crystal, space group, case, theory, remark, result, measured
Al4CO4, Cmc21, -, DFT-HSE06, -, calculated largest spacing between adjacent energy levels near the Fermi level 5.184 eV; calculated occupied-unoccupied gap 5.184 eV, -
Ga7P2As4Sb, #8, "neutral arsenic on the gallium site (site 2 of 7), 42 atoms/cell", DFT-HSE06, -, calculated largest spacing between adjacent energy levels near the Fermi level 0.437 eV; calculated occupied-unoccupied gap 0.437 eV, -
ordered Hf0.75Ti0.25Se2, #166, "neutral selenium self-interstitial, 24 atoms/cell", sX-LDA, "doubtful: the cell, or its vacuum, may be too small for this result", calculated largest spacing between adjacent energy levels near the Fermi level 0.375 eV; calculated occupied-unoccupied gap 0.375 eV, -
ordered Sc0.25Al0.75N, #38, -, DFT (LDA), -, calculated largest spacing between adjacent energy levels near the Fermi level 2.794 eV; calculated occupied-unoccupied gap 2.794 eV, -
ordered Ga0.6Al0.4As, #8, "tin-on-gallium substitution (site 2 of 2), 1-in-9 replacement", PBEsol+D3(BJ), -, calculated largest spacing between adjacent energy levels near the Fermi level 0.740 eV; calculated occupied-unoccupied gap 0.000 eV, "Ga0.6Al0.4As (alloy, F-43m): band gap = 1.92 eV (film, 296 K, band-edge photoluminescence peak energy, composition by AES)"
CdZn2Te3, #8, "boron-on-zinc substitution, 1-in-10 replacement", DFT-HSE06, -, calculated largest spacing between adjacent energy levels near the Fermi level 1.591 eV; calculated occupied-unoccupied gap 0.000 eV, -
Ga2TeS, -, "neutral S vacancy in a sheet, 32-atom cell", DFT-HSE06, -, calculated largest spacing between adjacent energy levels near the Fermi level 1.220 eV; calculated occupied-unoccupied gap 1.220 eV, -
Al3P2As, P-4m2, -, HISS, -, calculated largest spacing between adjacent energy levels near the Fermi level 2.407 eV; calculated occupied-unoccupied gap 2.407 eV, -
Mg3Cd3S4Te2, #8, -, HISS+SOC, -, calculated largest spacing between adjacent energy levels near the Fermi level 1.901 eV; calculated occupied-unoccupied gap 1.901 eV, -
As5Te7I, P1, "neutral As vacancy (site 4 of 5), 26-atom cell", HSE06+D3(BJ), -, calculated largest spacing between adjacent energy levels near the Fermi level 0.377 eV; calculated occupied-unoccupied gap 0.000 eV, -
Rb2NaLiTe2, P-4m2, "Sb substituting for Te, 1 in 8", DD-RSH-CAM, doubtful, calculated largest spacing between adjacent energy levels near the Fermi level 1.477 eV, -
LaCoN3, C2/m, -, DFT-HSE06, -, calculated largest spacing between adjacent energy levels near the Fermi level 1.414 eV; calculated occupied-unoccupied gap 1.414 eV, -
CaHCl2, P-1, "Te substituting for Cl (site 1 of 2), 1 in 20", PBEsol+D3(BJ), -, calculated largest spacing between adjacent energy levels near the Fermi level 3.493 eV; calculated occupied-unoccupied gap 0.258 eV, -
KHBr2, I4/mcm, "Cl substituting for Br, 1 in 16", DFT-PBEsol, -, calculated largest spacing between adjacent energy levels near the Fermi level 4.402 eV; calculated occupied-unoccupied gap 4.402 eV, -
beta-AgGaO2, -, "zinc-on-gallium substitution, 1-in-8 replacement", r2SCAN+D3(BJ)-ATM, -, calculated largest spacing between adjacent energy levels near the Fermi level 0.524 eV; calculated occupied-unoccupied gap 0.000 eV, undoped AgGaO2 (Pna21): band gap = 2.2 eV (powder)
perovskite ZnGeO3, #62, -, DFT-HSE06, -, calculated largest spacing between adjacent energy levels near the Fermi level 4.002 eV; calculated occupied-unoccupied gap 4.002 eV, -
Rb2NaAsF6, #225, -, DFT (LDA), -, calculated largest spacing between adjacent energy levels near the Fermi level 4.464 eV; calculated occupied-unoccupied gap 4.464 eV, -
InN, #216, -, HSE12, -, calculated largest spacing between adjacent energy levels near the Fermi level 0.873 eV; calculated occupied-unoccupied gap 0.873 eV, "band gap = 0.61 eV (zincblende, direct)"
PbCdSe2, R3m, "P substituting for Se (3-fold site), 1 in 14", SCAN+rVV10, -, calculated largest spacing between adjacent energy levels near the Fermi level 0.510 eV; calculated occupied-unoccupied gap 0.000 eV, -
Ta2O5, #65, "neutral interstitial potassium, 28 atoms/cell", DFT-r2SCAN, -, calculated largest spacing between adjacent energy levels near the Fermi level 2.756 eV; calculated occupied-unoccupied gap 0.000 eV, "undoped Ta2O5 (Amm2): band gap = 4.0 eV (powder, diffuse reflectance)"
KN2O2SF5, P21/m, -, evGW0@r2SCAN, -, calculated largest spacing between adjacent energy levels near the Fermi level 8.194 eV; calculated occupied-unoccupied gap 8.194 eV, -
2H-ScCuO2, #194, "gadolinium-on-scandium substitution, 1-in-8 replacement", DFT-HSE06, -, calculated largest spacing between adjacent energy levels near the Fermi level 3.540 eV; calculated occupied-unoccupied gap 3.540 eV; total magnetic moment per cell 7 Bohr magnetons; largest atomic spin magnetic moment 6.846 Bohr magnetons, "undoped ScCuO2 (3-layer polytype, R-3m): optical gap = 3.88 eV (powder, UV-vis absorption spectra)"
RbSn2Cl5, #69, "antimony-on-tin substitution, 1-in-8 replacement", r2SCANh, doubtful, calculated largest spacing between adjacent energy levels near the Fermi level 1.829 eV, -
CdHgZn2Se4, Pm, "neutral Se vacancy (next to 2 Cd, 1 Hg and 1 Zn), 32-atom cell", DFT-PBEsol, -, calculated largest spacing between adjacent energy levels near the Fermi level 1.040 eV; calculated occupied-unoccupied gap 1.040 eV, -